Calculated properties

Q: What does LDA give for antifluorite K2S?
A: The Voigt–Reuss–Hill shear modulus is 10.69 GPa, the Hill-averaged Young's modulus is 27.88 GPa, the C11 is 39.81 GPa, the C12 is 15.63 GPa, the C44 is 9.85 GPa and the ν_VRH is 0.304.

Q: What does PET-OMAD-S (machine-learned potential) give for Li (space group Im-3m) (at 3 GPa)?
A: The Voigt–Reuss–Hill shear modulus is 3.66 GPa, the Hill-averaged Young's modulus is 10.41 GPa, the C11 is 22.41 GPa, the C12 is 21.85 GPa, the C44 is 10.89 GPa and the ν_VRH is 0.421.
Experimentally, Li (Im-3m) at ambient pressure has a C11 of 13.4 GPa (single crystal), a C12 of 11.4 GPa (300 K) and a C44 of 10.8 GPa (single crystal). Experimentally, Li (bcc, Im-3m) at ambient pressure has a Young's modulus of 11.7 GPa and a Poisson's ratio of 0.36 (298 K). Experimentally, Li (β (bcc, A2), Im-3m) at ambient pressure has a shear modulus of 4.2 GPa.

Q: What does PET-OMAD-S (machine-learned potential) give for Sb4C3 (space group R-3m, no. 166)?
A: The Voigt–Reuss–Hill shear modulus is 33.83 GPa, the Hill-averaged Young's modulus is 84.43 GPa, the C11 is 144.9 GPa, the C12 is 44.44 GPa, the C13 is 20.26 GPa and the C33 is 75.93 GPa.

Task: estimate the GGA-PBEsol result for cubic Rb2Se.
Answer: Voigt–Reuss–Hill shear modulus 7.03 GPa, Hill-averaged Young's modulus 18.31 GPa, C11 26.74 GPa, C12 9.80 GPa and C44 6.21 GPa